Simulation summary

compound, space group, case, measured, theory, remark, result
Y2Ni6B, No. 225, -, -, r²SCAN, -, plasma energy 1.68 eV; rms band velocity at the Fermi level 2.46 ×10⁵ m/s; ρ·λ 64.3 ×10⁻¹⁶ Ω m²; transport spin polarization 49 %
film of Ga(010) on W2C(111), -, -, -, r2SCAN+rVV10, -, work of interfacial separation per unit area 2.97 J m-2; Young–Dupré contact angle 0 degrees; interfacial distance 1.28 angstrom
Cs2NaVF6, No. 12, -, -, r2SCAN+U and HSE06, -, wavenumber of the most intense infrared band 470 cm^-1; intensity of the strongest IR band 493 km/mol; total intensity of the IR-active modes 2164 km/mol; maximum polar LO phonon wavenumber 562 cm^-1
Nb4MoMn, No. 123, "(001) facet, no spin", -, r²SCAN, -, surface formation energy 2.85 J m-2
Rb2ZnU3S8, R3m, -, -, r2SCAN+rVV10, -, mean Bader charge on rubidium atoms 0.84 e; mean Bader charge on zinc atoms 0.98 e; mean Bader charge on uranium atoms 2.11 e; mean Bader charge on sulfur atoms -1.13 e
CuAuAl2O4, P-6m2, holes, -, r2SCAN + spin-orbit coupling, "The undoped crystal's own electrons and holes change the coefficient by 10 μV/K or more up to 10¹⁸ per cm³ at 900 K, and the second set's often at heavier doping and lower temperature too. Those values hang on the gap, and on giving electrons and holes the same relaxation time. r2SCAN usually makes a gap too narrow. HSE06 gives these bands a gap of 2.11 eV", Seebeck coefficient S at T = 900 K and doping concentration 1e+18 cm⁻³ 768 μV K⁻¹; Seebeck coefficient S at T = 900 K and doping concentration 1e+19 cm⁻³ 585 μV K⁻¹; Seebeck coefficient S at T = 900 K and doping concentration 1e+20 cm⁻³ 388 μV K⁻¹; Seebeck coefficient S at T = 900 K and doping concentration 1e+21 cm⁻³ 200 μV K⁻¹
Cu2CdGeTeS3, No. 8, -, -, r²SCAN, -, hull distance 41 meV/atom; cohesive energy of the solid 3.40 eV atom⁻¹; theoretical density 5.11 g/cm³; DFT+SOC formation energy -0.414 eV atom⁻¹
Ni2Se3O8, C2/c, -, -, r2SCAN+U, -, elastic tensor component C11 88.1 GPa; elastic tensor component C12 22.1 GPa; elastic tensor component C13 26.3 GPa; elastic tensor component C22 105 GPa; elastic tensor component C23 22.9 GPa; elastic tensor component C33 110 GPa
Ca3MgIr3, Cmcm, -, -, r²SCAN, -, magnitude of the Ir spin magnetic moment with spin-orbit coupling 0.14 Bohr magnetons
bilayer with PtSe2 on top of In2Se3-oct, -, -, -, r2SCAN+rVV10 with HSE06 band edges, -, conduction band discontinuity ΔEc (positive if higher in PtSe2) 1.18 eV
Sr4Ca3Zn2, No. 12, -, -, r²SCAN, -, d ln μ/d ln V of the magnetic moment μ -0.28; hydrostatic bulk modulus 17.0 GPa
Hf2Ti2PdCu, No. 65, -1.2% biaxial strain in the (001) plane, -, CHGNet 0.3.0 (machine-learned potential), doubtful: it relaxed to a cell whose proportions differ from the given one's by over 8%, volume 17.5 A^3/atom
film of Cu3Au(111) on Si2N2O(010), -, -, -, r2SCAN+rVV10 with HSE06 band edges, -, Ec − EF at the interface 4.38 eV
Zr3GeO8, I-42m, -, -, BSE on r2SCAN, -, linear dichroism in O K-edge XAS 0.52 Mb; energy of the first O K-edge peak below the conduction band minimum (BSE) 0.9 eV
β-Si3N4, P63/m, -2.25% uniaxial strain along [11-20], "unstrained Si3N4 (cubic spinel, Fd-3m): band gap 4.8 eV (powder, soft X-ray absorption and emission spectroscopy)", LDA, -, theoretical smallest direct gap 4.301 eV
Cd5MnCl12, No. 12, -, -, r2SCAN+U+rVV10, -, Weiss temperature θW -1.3 K